Benchmark for BiB3O6 (C2)

Heat capacity at 300 K
- calculated, r²SCAN+rVV10, quasi-harmonic to first order, at constant pressure, with the electrons' part, if any: 142 J/(K mol BiB3O6)
- experiment: 169 J/(mol K) (heat capacity, 323 K)

Band gap
- calculated, r²SCAN+rVV10: 4.28 eV
- calculated, DD-r²SCANH with spin-orbit coupling: 6.14 eV
- calculated, G0W0 with spin-orbit coupling: 5.83 eV
- calculated, HSE06: 5.19 eV
- calculated, DD-RSH-CAM with spin-orbit coupling: 6.30 eV
- calculated, an optimally tuned hybrid with spin-orbit coupling: 5.83 eV
- experiment: 4.55 eV (single crystal)

Static dielectric constant
- calculated, r²SCAN+rVV10: 34.1
- experiment: 12 (α, single crystal, 298 K, component eps11, constant stress)
- experiment: 13.8 (α, single crystal, 298 K, eps33 component, constant stress, impedance method)

Density
- calculated, r²SCAN+rVV10: 5.18 g/cm³
- experiment: 4.9 g/cm³

Highest zone-center phonon (calculated without LO-TO splitting)
- calculated, r²SCAN+rVV10: 1374 cm⁻¹
- experiment: 1484 cm⁻¹ (single crystal, 300 K, polarized infrared reflectivity)

Thermal expansion at 300 K
- calculated, r²SCAN+rVV10, quasi-harmonic to first order: 13.1 10⁻⁶/K
- calculated, r²SCAN+rVV10: 13.7 10⁻⁶/K
- experiment: 50.4 10⁻⁶/K (along b, 298.15 to 572.65 K, principal coefficient α2)

Volume
- calculated, r²SCAN+rVV10: 10.81 Å³/atom
- experiment: 11.13 Å³/atom (diffraction)

Electronic dielectric constant
- calculated, r2SCAN: 3.45
- experiment: 3.3 (monoclinic, single crystal, along c, 300 K, polarized IR reflectivity)
- experiment: 2.9 (monoclinic, single crystal, along b, 300 K, polarized IR reflectivity)

Bulk modulus
- calculated, r²SCAN+rVV10: 55 GPa
- experiment: 38 GPa (high-pressure powder XRD)